compound; space group; case; theory; remark; result; measured
CaNi3Zn2; P6/mmm; -; r2SCAN; -; bulk modulus B 114 GPa; -
ScPd2Zn; P4/mmm; -; LDA; -; "density of states N(E) averaged over approximately EF ± 0.2 eV 0.633 states/eV per atom; average vF 3.754 10⁵ m/s"; -
BaMg6Zn3; P21/m; -; r2SCAN; -; "NN Mg–Zn separation 2.73 Å; dNN(Zn–Zn) 2.73 Å; NN Ba–Zn separation 3.24 Å"; -
Al2(SeO3)3·6H2O; P-62c; -; r2SCAN+rVV10; -; "mh (∥ ab) 41 mₑ; mh* along c 5.3 mₑ"; -
La2GeI2; R-3m; p-type carriers; r2SCAN with spin–orbit coupling; The undoped crystal's own electrons and holes change the coefficient by 10 μV/K or more up to 10¹⁹ per cm³ at 600 K and up to 10²⁰ at 900 K, and the second set's often at heavier doping and lower temperature too. Those values, of which some even have their sign reversed, hang on the gap, and on giving electrons and holes the same relaxation time. r2SCAN usually makes a gap too narrow. HSE06 gives these bands a gap of 0.60 eV; "(PF/τ)_max (300 K) 34 ×10¹⁰ W/(m K² s); (PF/τ)_max (600 K) 48 ×10¹⁰ W/(m K² s); (PF/τ)_max (900 K) 49 ×10¹⁰ W/(m K² s)"; -
Ba3VS5; Pnma; at 300 K; r2SCAN+rVV10; -; "median MFP of heat-carrying phonons 24 nm; median heat-carrier speed 2.1 km s⁻¹; median relaxation time of heat-carrying phonons 11 ps"; -
SrBiO3; P21/c; -; r2SCAN; -; "electron effective mass in a direction tilted 22 degrees from the c axis 0.25 mₑ; electron effective mass along the b axis 0.47 mₑ; effective mass of electrons at an angle of 22° to the normal of the (100) plane 0.65 mₑ"; -
rhombohedral BS; -; -; r2SCAN+rVV10; -; "modulus of rigidity 48.6 GPa; E 115 GPa; transverse contraction ratio 0.18; mass density 2.59 g/cm^3; K 33.1 GPa; Ranganathan–Ostoja-Starzewski anisotropy index 12"; bulk modulus = 42.2 GPa (rhombohedral r-BS, powder, 300 K, synchrotron X-ray diffraction in diamond anvil cell)
Ba2V2O7; P-1; -; r2SCAN; -; "first-order pressure coefficient of the electronic gap 24.1 meV/GPa; calculated band gap volume deformation potential -1.48 eV; calculated logarithmic volume derivative of the minimum direct bandgap -1.66 eV; K 61.4 GPa"; -
Sc3CrB7; Cmcm; -; r2SCAN; -; "elastic modulus c11 422 GPa; elastic modulus c12 75.1 GPa; elastic modulus c13 63.0 GPa; elastic modulus c22 378 GPa; elastic modulus c23 93.0 GPa; elastic modulus c33 474 GPa"; -
Sr2Ca3Sn4; P21/c; -; r2SCAN; -; "n(Sn 5s) per atom summed over filled states 1.7; Sn 5s-band center vs. EF (occupied states) -6.77 eV; n(Sn 5p) per atom summed over filled states 3.8; Sn 5p-band center vs. EF (occupied states) -1.33 eV"; -
Eu3CmV4O16; C222; -; r2SCAN; -; "effective density of states in the valence band at 300 K 7.8e+20 cm⁻³; ΔE to next VB (same spin) 0.00 eV; energy distance to the opposite-spin VBM 0.72 eV"; -